Simulation summary

Crystal, Space group, Case, Method, Result, measured
NaPdGa, "Pnma, No. 62", -, "r2SCAN, for the best-conducting or the mean polarisation", lowest plasmon energy for the most conductive or the average polarisation 7.52 eV, -
GaNbO4, Cmmm, "(010) surface, 10.0 Å film", PBEsol, calculated minimum vertical band gap 1.692 eV, -
GeBi₄Te₇, "P3̄m1, No. 164", external pressure of 1 GPa, LDA (VWN), calculated band gap 0.32 eV, "GeBi4Te7 (P-3m1) at ambient pressure: band gap = 0.21 eV (powder, temperature dependence of resistivity in the intrinsic region)"
BaMg₂Sn₂, "P4/nmm, No. 129", -, r2SCAN+rVV10, formation enthalpy -0.59 eV atom⁻¹, -